Computed values

## MnAl5 (space group I4/mcm, #140)
r2SCAN results
g(EF): 0.46 per eV per atom

## γ-AgI
r2SCAN+rVV10 and r2SCAN results
mean longitudinal optical phonon energy: 15 meV

## R-3m MgAl2Se4(0001)/P-3m1 Ge2Sb2Te5(0001)
r2SCAN+rVV10 with HSE06 band edges results
band offset VBM(film) − VBM(substrate): -0.687 eV
band offset CBM(film) − CBM(substrate): 0.939 eV

## CaPdSn (space group P4/nmm), on the lattice of CaNiSn
HISS results
calculated electronic band gap: 0.0 eV

## monoclinic Ag2CO3
r2SCAN results
distance between the nearest carbon and oxygen atoms: 1.28 Å
distance between the nearest silver and oxygen atoms: 2.22 Å

## Mg2ZnS3 (space group Cc, #9)
r2SCAN+U, scaled to measurement results
Mn²⁺ emission energy (r2SCAN+U): 2.29 eV

## PdPtMnTe6 (space group P312)
HSEsol results
net spin moment: 0.4 μB/atom

## MoAu3 (space group R-3m)
r2SCAN results
softest optical mode frequency at q = 0 (negative if unstable): 38.02 cm-1

## K6IBr5 (space group C2/m, #12)
r2SCAN+rVV10 results
square root of the a-axis mean-square displacement of Br at 298 K: 0.166 Å
rms displacement of Br along the b axis at 298 K: 0.166 Å
rms displacement of Br along c at 298 K: 0.166 Å

## Ti2Pd8Ge (space group Immm, #71)
r2SCAN results
lightness in the CIE L*a*b* color space: 81
CIELAB a*: -2
b* (CIELAB color): -1
CIELAB chroma: 2

## cotunnite-type ZrO2
rigid-ion Morse (force field) results
cell volume per atom: 10 Å^3/atom
experiment: ZrO2 (P21/c): volume = 11.72 Å³/atom (diffraction)

## RbNaCaI3Br (space group Pnma)
r2SCAN results
E_form: -1.8 eV atom⁻¹

## CdAl2O4 (space group R-3, #148)
r2SCAN results
r2SCAN full-QHA average linear CTE at 300 K: 0.3 ppm/K
fraction of the positive contribution to thermal expansion canceled by modes with negative Grüneisen parameters at 300 K (r2SCAN): 86 %

## Li3P7 (space group P2_12_12_1, #19), Se substituting for P (SeP), Wyckoff position 4a (0.03, 0.93, 0.23)
r2SCAN with HSE06 band edges results
E_ZPL (hole capture, initial charge 0): 1.46 eV
average phonon energy ⟨ħω⟩ for hole trapping at a defect of charge 0: 25 meV
classical hole capture barrier from the configuration coordinate diagram (initial charge 0): 0.16 eV

## Li3ErSb2 (space group P-3m1, #164)
r2SCAN results
R at λ = 450 nm: 37 %
R at λ = 550 nm: 43 %
R at λ = 633 nm: 45 %
R at λ = 650 nm: 45 %

## HfFe2B2 (space group I4/mmm), neutral Fe vacancy, 40-atom cell
vdW-DF2 results
density of states within about 0.4 eV of the Fermi energy: 0.624 states/eV per atom
spin polarisation near the Fermi level: -9.92 %
total magnetic moment per cell: 3.247 Bohr magnetons
maximum local spin moment: 1.606 Bohr magnetons

## Mg2InAlF8 (space group C2/m, #12)
r2SCAN results
C11: 42.7 GPa
C12: 18.4 GPa
C13: 5.2 GPa
C22: 121 GPa
C23: 39.1 GPa
C33: 110 GPa

## YSeI (space group Pmmn, #59), ε_biax = -3% in the (001) plane, all other strains zero
rVV10 results
softest optical mode frequency at q = 0 (negative if unstable): 38.82 cm-1

## ScCo2 (space group Fd-3m), on the lattice of UCo2
OFR2 results
density of states within about 0.2 eV of the Fermi energy: 0.906 states/eV per atom
spin polarisation near the Fermi level: -32.76 %
maximum local spin moment: 1.087 Bohr magnetons

## ZnCd5SeSTe4 (space group P3m1, #156), 1/1 SL
r2SCAN results
volumetric mass density: 5.516 g/cm³
mean NN distance: 2.669 Å
cell length a: 4.448 Å
lattice parameter c: 21.94 Å
average distance d_avg from S to the 4 nearest atoms: 2.625 Å
average distance d_avg from Se to the 4 nearest atoms: 2.638 Å

## C18H14N2O2S2 (space group P2_1/c, #14)
r2SCAN+rVV10 results
ΔE_hull: 234 meV per atom
E_coh: 5.14 eV atom⁻¹
volumetric mass density: 1.61 g/cm³

## Sr in Al at 800 K
r2SCAN results
grain-boundary segregation free energy ΔG_seg: -1.55 eV
strongest segregation energy: -2.55 eV
solute-induced volume change ΔV per solute atom: 25.8 Å³

## SrHCl (space group P4/nmm, #129), absolute temperature 300 K
r2SCAN results
median mean free path Λ of thermal energy carriers: 13 nm
median speed of heat-carrying phonons: 2.2 km s⁻¹
thermal-conductivity-weighted median phonon lifetime: 6.2 ps

## Rb2PdO2 (space group Immm, #71)
PBEsol results
E_form: -1.0 eV atom⁻¹